Calculated properties

When Ba2LaInSe5 (barium lanthanum indium selenide) (Cmc21) is calculated with r²SCAN+rVV10 and r²SCAN, the dimensionless Fröhlich coupling strength for electrons is 1.16, the conduction-band polaron binding energy is 25 meV, the electron polaron mass is 0.30 m0 and the average LO phonon energy is 21 meV. When orthorhombic V2MoO8(010) covered by cubic InP(111)B is calculated with r²SCAN+rVV10, the work of separation W_sep is 0.79 J/m2 and the minimum interfacial distance is 2.09 angstrom. When the (11-20) surface of Hf4C2AsS (P-6m2) (5.0 Å film) is calculated with GGA-PBEsol, the calculated band-gap energy is 0.00 eV. When CoNiPd intermetallic (C2/m) is calculated with r²SCAN, the elastic modulus c11 is 274 GPa, the elastic modulus c12 is 146 GPa, the elastic modulus c13 is 171 GPa, the elastic modulus c22 is 365 GPa, the elastic modulus c23 is 107 GPa and the elastic modulus c33 is 324 GPa. When ordered Cd0.8Mg0.2S0.2Te0.8 (Cm) is calculated with GGA-PBEsol, the mean atomic volume is 31.8 Å^3/atom. We ran r²SCAN on ZnScGaO4 (zinc scandium gallium oxide) (R3m) (calculated at 300 K) and found that its phonon frequency below which 50% of the heat is carried is 71 1/cm and its phonon frequency below which 90% of the heat is carried is 206 1/cm. We ran r²SCAN on ScMg3Zr2 intermetallic (C2/m) and found that its real relative permittivity (n² − k²) at 633 nm is -7.6 and its dielectric loss factor ε″ at 633 nm wavelength is 22. When the (201) surface of VMn2C (vanadium manganese carbide) (Pnma) is calculated with r²SCAN, the vacuum work function is 4.12 eV. We ran HSE06+D3 on O8Te3Zn2 (C2/c) and found that its ΔHf is -1.20 eV/atom. In experiments on it, the formation enthalpy is -1722 kJ/mol, or -1.373 eV/atom (powder, 298.15 K, acid-solution calorimetry in 5 N HCl). When In2SnF4 (indium tin fluoride) (I4/mmm) (constrained to the In2PbF4 lattice) is calculated with DFT-LDA, the frequency of the lowest Γ-point optical mode (negative values denote imaginary frequencies) is 56.30 1/cm. We ran GGA-PBEsol on Mn2FeCo intermetallic (Imm2) and found that its B0 is 233 GPa. When La6AmO12 (lanthanum americium oxide) (R-3) is calculated with r²SCAN, the mean atomic volume is 16.6 Å^3/atom. When BrCe3S8Si2 (C2/c) is calculated with r²SCAN, the calculated band-gap energy is 0.96 eV. When it is measured, the band gap is 2.82 eV (monoclinic). When Mg2ZrRh intermetallic (P4mm) is calculated with r²SCAN, the mean atomic volume is 19.5 Å^3/atom. We ran r²SCAN on GePtSiY (Cmcm) and found that its real relative permittivity (n² − k²) at 633 nm is 1.2 and its dielectric loss factor ε″ at 633 nm wavelength is 15. We ran HSE06+SOC on electrons in BaSi(PO4)2 (C2/m) and found that its S at carrier concentration 1e+18 cm⁻³ and T = 600 K is -500 μV K⁻¹, its S at carrier concentration 1e+19 cm⁻³ and T = 600 K is -304 μV K⁻¹ and its S at carrier concentration 1e+20 cm⁻³ and T = 600 K is -128 μV K⁻¹. When GeHfO3 (P21/m) is calculated with r²SCAN, the mean atomic volume is 13.5 Å^3/atom. When Y2GeSe (I41/amd) is calculated with r²SCAN+rVV10, the plasma frequency is 1.79 eV, the square root of the mean-square Fermi velocity is 5.02 ×10⁵ m/s, the product of resistivity and mean free path is 80.6 ×10⁻¹⁶ Ω m², the minimum plasma energy ħω_p is 1.75 eV, the largest intraband plasma frequency is 1.88 eV and the best-axis ρλ is 73.8 ×10⁻¹⁶ Ω m². When CdTe (cadmium telluride) is calculated with BLYP, the long-wavelength transverse optical (TO) phonon frequency is 118 1/cm. When CdTe (F-43m) is measured, the zone-centre TO phonon is 141 cm⁻¹ (zincblende). When the point defect As_Si in X2-Lu2O5Si is calculated with r²SCAN with HSE06 band edges, the ZPL energy for hole capture by the -1 charge state is 3.58 eV, the structural relaxation energy after a defect of charge -1 captures a hole is 1.49 eV, the average phonon energy ⟨ħω⟩ for hole trapping at a defect of charge -1 is 47 meV, the lower-bound Huang-Rhys factor for capture of a hole by the defect with charge -1 is 31.4, the classical activation barrier to radiationless hole capture at a centre of charge -1 is 0.73 eV and the free-to-bound emission peak (radiative hole capture, initial q = -1) is 2.08 eV. We ran r²SCAN on Mg4InGa2 intermetallic (R-3m) and found that its spectral reflectance R(λ) at 450 nm is 76 %, its spectral reflectance R(λ) at 550 nm is 80 %, its spectral reflectance R(λ) at 633 nm is 78 % and its spectral reflectance R(λ) at 650 nm is 78 %. When Sr4RhAg2 intermetallic (C2/m) is calculated with r²SCAN, the elastic modulus c11 is 44.4 GPa, the elastic modulus c12 is 25.3 GPa, the elastic modulus c13 is 16.0 GPa, the elastic modulus c22 is 46.5 GPa, the elastic modulus c23 is 22.4 GPa and the elastic modulus c33 is 32.4 GPa. When NbMoRu6 intermetallic (P4/mmm) is calculated with MS-B86bl, the D(E) averaged from about 0.4 eV below to about 0.4 eV above EF is 1.005 states/eV per atom. When the (112) surface of TaOsP (tantalum osmium phosphide) (Pnma) is calculated with r²SCAN, the vacuum work function is 4.54 eV. We ran HSE on interstitial O in tetragonal SrZrO3 (I4/mcm) (remark: further charges may be stable; The perfect crystal gains by a distortion that a defect or a carrier set off in another calculation, so it is probably unstable at 0 K, and these numbers are for the undistorted form) and found that its transition level ε(2+/0) measured from the VBM is 0.55 eV, its transition level ε(2+/0) measured down from the CBM is 4.67 eV, its transition level ε(0/2−) measured from the VBM is 2.50 eV and its transition level ε(0/2−) measured down from the CBM is 2.72 eV. We ran r²SCAN on ordered Sn0.375Ge0.625 (Pmn21) and found that its mean atomic volume is 27.2 Å^3/atom. We ran r²SCAN on Ti3RhP2 (P-4m2) and found that its elastic modulus c11 is 275 GPa, its elastic modulus c12 is 158 GPa, its elastic modulus c13 is 108 GPa, its elastic modulus c33 is 355 GPa, its elastic modulus c44 is 74.9 GPa and its elastic modulus c66 is 95.6 GPa. We ran r²SCAN on Mg2Pd4Pt2B (magnesium palladium platinum boride) (I4/mmm) and found that its ΔHf is -0.65 eV/atom. We ran r²SCAN on BaPtIn2 (Cmcm) and found that its magnitude of the In quadrupole coupling constant is 170 MHz and its highest-frequency In NQR line is 28.3 MHz. We ran mBEEF on Li substituting for Ag in Ca4MgAg (P4/mmm) (1 in 4) and found that its D(E) averaged from about 0.4 eV below to about 0.4 eV above EF is 0.856 states/eV per atom. When Sn3Ge2Si3 (P3m1) is calculated with AM05+SOC, the calculated band-gap energy is 0.00 eV. We ran r²SCAN+rVV10 with HSE06 band edges on the point defect Ag_K in AgK2S4Sb (Pnn2) (2a position with (x, y, z) = (0, 0, 0)) (remark: further charges may be stable) and found that its ZPL energy for hole capture by the -2 charge state is 1.63 eV.